Calculated properties

Crystal	Symmetry	Method	Mean atomic volume [Å3/atom]	expt.
In5AlP6	Pm	DFT-PBEsol	24.5	-
TiMo2SiN2	P4mm	DFT-PBEsol	11.8	-
FrScO2	I-42d	DFT-r2SCAN	21.5	-
carlinite (thallium(I) sulfide)	-	r²SCAN-L	31.6	volume 28.91 Å³/atom (diffraction)
Nb4MoSi3C8	P3m1	DFT-PBEsol	12.4	-
rocksalt indium phosphide	Fm-3m	MACE-MPA-0 (machine-learned potential)	21.1	InP (F-43m): volume 25.03 Å³/atom (diffraction)
α-LiUO2(PO4)	P-1	DFT-r2SCAN	13.1	-
In2GaAlSb4	I-4	DFT-r2SCAN	32.0	-
Ti3BiH	Pm-3m	DFT-r2SCAN	15.0	-
Y3ScS4	Cmmm	DFT-r2SCAN	20.3	-
strontium nitride (Sr3N2)	C2/m	r²SCAN+D4	21.1	-
Ti4WBi2	I4/mcm	DFT-r2SCAN	21.1	-